Calculations on monoclinic La2SiO5(10-1) covered by orthorhombic LaRh(010) with r²SCAN+rVV10 (remark: this method failed a lab check: work of separation) yield a work of separation per unit area of 1.01 J/m^2.
Calculations on C19H12N2O2 (C222_1, orthorhombic) with DFT-HSE06 yield a calculated electronic band gap of 3.62 eV.
With r²SCAN, for the best-conducting or the mean polarisation, we obtain for AlReO4 (I-4m2, tetragonal) a first plasmon energy Ep (best-conducting or mean polarisation) of 2.31 eV.
With r²SCAN shifted to the HSE06 gap, we obtain for KC3O4N3 (C2/m, monoclinic) a refractive index at 45° from [001] at a wavelength of 589 nm of 1.57, an index of refraction at 589 nm along a principal axis tilted 23° from a of 2.49 and an index of refraction along b at a wavelength of 589 nm of 3.78.
With DFT-r2SCAN, we obtain for LaRhPF (P4/nmm, tetragonal) a minimum Rh–P interatomic distance of 2.38 angstrom and a minimum La–F interatomic distance of 2.57 angstrom.
With DFT-r2SCAN, we obtain for Ni3Rh7 (P-1, triclinic) an average volume per atom of 13.0 A^3/atom.
With r²SCAN+rVV10, we obtain for FeIn2Se4 (I-42m, tetragonal) (600 K) a wavenumber below which vibrational modes carry 50% of the heat current of 34 1/cm and a wavenumber below which vibrational modes carry 90% of the heat current of 63 1/cm.
Calculations on Y2B3C2 (Cmmm, orthorhombic) with DFT-r2SCAN yield a ΔEf of -0.61 eV atom⁻¹.
Calculations on Fe4ZnGaC2 (P-6m2) with DFT-r2SCAN yield a real part ε1 of the complex permittivity for 633 nm light of 7.5 and an imaginary part of the dielectric constant at a wavelength of 633 nm of 26.
With PET-OMAD-S (machine-learned potential), we obtain for Li6AsSb (P-6m2, hexagonal) an average volume per atom of 17.5 A^3/atom.
Calculations on Y6PS5 (C2/m, monoclinic) with DFT-r2SCAN yield an average volume per atom of 21.4 A^3/atom.
Calculations on SnSbSe3 (R3m) with r²SCAN+rVV10 yield a minimum Sn–Se interatomic distance of 2.75 angstrom and a minimum Sb–Se interatomic distance of 2.79 angstrom.
Calculations on PdAg3Zn6 (P2_1/m, monoclinic) with DFT-r2SCAN yield a ΔEf of -0.14 eV atom⁻¹.
Calculations on YPSe3S (P-1, triclinic) with r²SCAN+rVV10 yield a ΔEf of -1.04 eV atom⁻¹.
Calculations on MgHgSn2As3P (P1) (+2.25% biaxial strain in the (001) plane, other dimensions held) with PET-OMat-S (machine-learned potential) yield a frequency of the lowest Γ-point optical mode (negative values denote imaginary frequencies) of 39.21 1/cm.
Calculations on Zn2PI (I-42d, tetragonal) with r²SCAN+rVV10 shifted to the HSE06 gap yield a no(589 nm) of 2.71 and a refractive index along the c axis at 589 nm of 2.68.
Calculations on LaCrSeO6 (P-31c, trigonal) (600 K) with r²SCAN+U yield a median mean free path Λ of thermal energy carriers of 7.4 nm, a thermal-conductivity-weighted median phonon group velocity of 2.7 km s⁻¹ and a median lifetime of heat-carrying phonons of 3.0 ps.
Calculations on PdAgZnTl (F-43m, cubic) with DFT-PBEsol yield an average volume per atom of 17.0 A^3/atom.
Calculations on LaScO3 (R-3, rhombohedral) with HSE06+BSE (remark: doubtful) yield a binding energy of the first direct exciton of 0.605 eV, an E_opt (first bright exciton) of 5.142 eV and an index of refraction at 589 nm (excitons included) of 2.163. In experiments on LaScO3 (Pnma), the refractive index is 2.15 (film, ellipsometry at 400 nm).
With PET-OMat-S (machine-learned potential), we obtain for RbAgZnS2 (C2/c, monoclinic) a frequency of the lowest Γ-point optical mode (negative values denote imaginary frequencies) of 29.72 1/cm.
Calculations on Ba2MnPuO6 (Fm-3m, cubic) with r²SCAN+U yield a μ_0M_s of 0.56 T.
Calculations on C28H22CuF12N8OP2 (C2, monoclinic) with r²SCAN + spin-orbit coupling yield a Cu orbital moment for magnetization along [−0.79 0 1] of 0.010 μ_B and a Cu orbital moment for magnetization along [0.23 0 1] of 0.035 μ_B.
With DFT-r2SCAN, we obtain for Ca4MgNb3N8 (R-3m, rhombohedral) a magnitude of the Nb quadrupole coupling constant of 40.3 MHz and a highest Nb NQR frequency of 6.71 MHz.
With GW (G₀W₀@r²SCAN), we obtain for Na3BeAlSi2O8 (P2_12_12, orthorhombic) a calculated electronic band gap of 8.04 eV.